- CuNiF4 (space group P21/c): r2SCAN+U isochoric heat capacity CV at T = 50 K 19.8 J/(mol K), isochoric heat capacity CV at T = 100 K 58.8 J/(mol K), isochoric heat capacity CV at T = 200 K 106.8 J/(mol K), isochoric heat capacity CV at T = 298 K 126.6 J/(mol K), isochoric heat capacity CV at T = 600 K 142.8 J/(mol K), isochoric heat capacity CV at T = 1000 K 147.0 J/(mol K)
- C6H9N3S3 (space group P6_3/m): r2SCAN+rVV10 isochoric heat capacity CV at T = 50 K 52 J/(mol K), isochoric heat capacity CV at T = 100 K 109 J/(mol K), isochoric heat capacity CV at T = 200 K 172 J/(mol K), isochoric heat capacity CV at T = 298 K 223 J/(mol K), isochoric heat capacity CV at T = 600 K 338 J/(mol K), isochoric heat capacity CV at T = 1000 K 416 J/(mol K)
- Fe(H2PO4)2·2H2O (space group P21/c): r2SCAN+U+rVV10 isochoric heat capacity CV at T = 50 K 46 J/(mol K), isochoric heat capacity CV at T = 100 K 105 J/(mol K), isochoric heat capacity CV at T = 200 K 193 J/(mol K), isochoric heat capacity CV at T = 298 K 256 J/(mol K), isochoric heat capacity CV at T = 600 K 372 J/(mol K), isochoric heat capacity CV at T = 1000 K 435 J/(mol K)
- CaY2Si2S8 (space group Cc): r2SCAN isochoric heat capacity CV at T = 50 K 72 J/(mol K), isochoric heat capacity CV at T = 100 K 161 J/(mol K), isochoric heat capacity CV at T = 200 K 247 J/(mol K), isochoric heat capacity CV at T = 298 K 282 J/(mol K), isochoric heat capacity CV at T = 600 K 312 J/(mol K), isochoric heat capacity CV at T = 1000 K 320 J/(mol K)
- Ba4CoNbO8 (space group Cmmm): r2SCAN+U isochoric heat capacity CV at T = 50 K 69 J/(mol K), isochoric heat capacity CV at T = 100 K 157 J/(mol K), isochoric heat capacity CV at T = 200 K 253 J/(mol K), isochoric heat capacity CV at T = 298 K 295 J/(mol K), isochoric heat capacity CV at T = 600 K 333 J/(mol K), isochoric heat capacity CV at T = 1000 K 343 J/(mol K)
- In2MoO6 (space group P4_2/mnm): r2SCAN isochoric heat capacity CV at T = 50 K 27.0 J/(mol K), isochoric heat capacity CV at T = 100 K 72.9 J/(mol K), isochoric heat capacity CV at T = 200 K 139.5 J/(mol K), isochoric heat capacity CV at T = 298 K 173.7 J/(mol K), isochoric heat capacity CV at T = 600 K 208.8 J/(mol K), isochoric heat capacity CV at T = 1000 K 218.7 J/(mol K)
- Na3Gd(CO3)3 (space group Ama2): r2SCAN isochoric heat capacity CV at T = 50 K 53 J/(mol K), isochoric heat capacity CV at T = 100 K 141 J/(mol K), isochoric heat capacity CV at T = 200 K 222 J/(mol K), isochoric heat capacity CV at T = 298 K 264 J/(mol K), isochoric heat capacity CV at T = 600 K 336 J/(mol K), isochoric heat capacity CV at T = 1000 K 371 J/(mol K)
- ordered Ag2Te0.5S2.5 (space group I4/m): r2SCAN isochoric heat capacity CV at T = 50 K 52.0 J/(mol K), isochoric heat capacity CV at T = 100 K 90.5 J/(mol K), isochoric heat capacity CV at T = 200 K 114.0 J/(mol K), isochoric heat capacity CV at T = 298 K 119.5 J/(mol K), isochoric heat capacity CV at T = 600 K 123.5 J/(mol K), isochoric heat capacity CV at T = 1000 K 124.0 J/(mol K)
- MnGaGe (space group P4/nmm): r2SCAN isochoric heat capacity CV at T = 50 K 23.4 J/(mol K), isochoric heat capacity CV at T = 100 K 50.1 J/(mol K), isochoric heat capacity CV at T = 200 K 66.9 J/(mol K), isochoric heat capacity CV at T = 298 K 71.1 J/(mol K), isochoric heat capacity CV at T = 600 K 73.8 J/(mol K), isochoric heat capacity CV at T = 1000 K 74.4 J/(mol K)
- Mg3Ti2Al18 (space group Fd-3m): r2SCAN isochoric heat capacity CV at T = 50 K 74 J/(mol K), isochoric heat capacity CV at T = 100 K 262 J/(mol K), isochoric heat capacity CV at T = 200 K 451 J/(mol K), isochoric heat capacity CV at T = 298 K 513 J/(mol K), isochoric heat capacity CV at T = 600 K 557 J/(mol K), isochoric heat capacity CV at T = 1000 K 568 J/(mol K)
- InTe (indium monotelluride) (space group R3m): r2SCAN+rVV10 isochoric heat capacity CV at T = 50 K 25.8 J/(mol K), isochoric heat capacity CV at T = 100 K 40.0 J/(mol K), isochoric heat capacity CV at T = 200 K 47.0 J/(mol K), isochoric heat capacity CV at T = 298 K 48.6 J/(mol K), isochoric heat capacity CV at T = 600 K 49.6 J/(mol K), isochoric heat capacity CV at T = 1000 K 49.8 J/(mol K); vs measured: InTe (I4/mcm): heat capacity = 50.68 J/(mol K) (298.15 K, adiabatic calorimetry)
- AgAlSe2 (silver aluminum diselenide) (space group P3m1): r2SCAN isochoric heat capacity CV at T = 50 K 38.4 J/(mol K), isochoric heat capacity CV at T = 100 K 66.8 J/(mol K), isochoric heat capacity CV at T = 200 K 88.0 J/(mol K), isochoric heat capacity CV at T = 298 K 94.0 J/(mol K), isochoric heat capacity CV at T = 600 K 98.4 J/(mol K), isochoric heat capacity CV at T = 1000 K 99.2 J/(mol K)
- Ca2ZnPN (space group P21/m): r2SCAN isochoric heat capacity CV at T = 50 K 20.5 J/(mol K), isochoric heat capacity CV at T = 100 K 58.5 J/(mol K), isochoric heat capacity CV at T = 200 K 96.0 J/(mol K), isochoric heat capacity CV at T = 298 K 109.5 J/(mol K), isochoric heat capacity CV at T = 600 K 120.5 J/(mol K), isochoric heat capacity CV at T = 1000 K 123.0 J/(mol K)
- stannite CZGS (Cu2ZnGeS4) (space group I-42m): r2SCAN isochoric heat capacity CV at T = 50 K 49.6 J/(mol K), isochoric heat capacity CV at T = 100 K 104.0 J/(mol K), isochoric heat capacity CV at T = 200 K 160.0 J/(mol K), isochoric heat capacity CV at T = 298 K 180.0 J/(mol K), isochoric heat capacity CV at T = 600 K 194.4 J/(mol K), isochoric heat capacity CV at T = 1000 K 197.6 J/(mol K)
- Mg2GeS4 (space group I-42m): r2SCAN isochoric heat capacity CV at T = 50 K 37.1 J/(mol K), isochoric heat capacity CV at T = 100 K 80.5 J/(mol K), isochoric heat capacity CV at T = 200 K 133.0 J/(mol K), isochoric heat capacity CV at T = 298 K 152.6 J/(mol K), isochoric heat capacity CV at T = 600 K 168.7 J/(mol K), isochoric heat capacity CV at T = 1000 K 172.2 J/(mol K)
- LuRhO3 perovskite: r2SCAN isochoric heat capacity CV at T = 50 K 18.0 J/(mol K), isochoric heat capacity CV at T = 100 K 42.0 J/(mol K), isochoric heat capacity CV at T = 200 K 76.5 J/(mol K), isochoric heat capacity CV at T = 298 K 96.0 J/(mol K), isochoric heat capacity CV at T = 600 K 116.0 J/(mol K), isochoric heat capacity CV at T = 1000 K 121.5 J/(mol K)